| composition | volume of the unit cell [Å³], measured |
|---|---|
| YBi2IO4 (P4/mmm, Z = 1, diffraction) | 145.1 |
| UH14C4S2N2O11 (C2/c, Z = 4, 150 K, diffraction) | 1277 |
| IrSn4 (P3121, 15 atoms per cell, single crystal, 300 K, X-ray diffraction) | 343.6 |
| C8H7N3O3 (Cc, Z = 4, 120 K, diffraction) | 851.2 |